Sc-Co-Ru compound Sc3CoRu2 [P4/mmm] by r2SCAN meta-GGA => mean atomic volume 16 Å³/atom
pre-perovskite PbTiO3 [I4/m] by PET-OMAD-S (machine-learned potential) => mean atomic volume 15 Å³/atom; vs experiment: volume 14.65 Å³/atom (293 K, diffraction)